{"compound": "matlockite-type barium fluoride iodide", "space_group": "No. 129", "measured": "C11 55.8 GPa (sound velocities), C33 31.9 GPa (sound velocities), C44 19.2 GPa (sound velocities), C66 24.3 GPa (sound velocities)", "method": "r²SCAN+rVV10", "11 component of the elastic stiffness tensor in Voigt notation [GPa]": 63.9, "12 component of the elastic stiffness tensor in Voigt notation [GPa]": 26.0, "13 component of the elastic stiffness tensor in Voigt notation [GPa]": 27.8, "33 component of the elastic stiffness tensor in Voigt notation [GPa]": 37.1, "44 component of the elastic stiffness tensor in Voigt notation [GPa]": 23.0, "66 component of the elastic stiffness tensor in Voigt notation [GPa]": 27.1}
{"compound": "β-dialuminium titanium pentaoxide", "space_group": "No. 63", "method": "r2SCAN", "11 component of the elastic stiffness tensor in Voigt notation [GPa]": 373, "12 component of the elastic stiffness tensor in Voigt notation [GPa]": 148, "13 component of the elastic stiffness tensor in Voigt notation [GPa]": 167, "22 component of the elastic stiffness tensor in Voigt notation [GPa]": 353, "23 component of the elastic stiffness tensor in Voigt notation [GPa]": 89.4, "33 component of the elastic stiffness tensor in Voigt notation [GPa]": 313}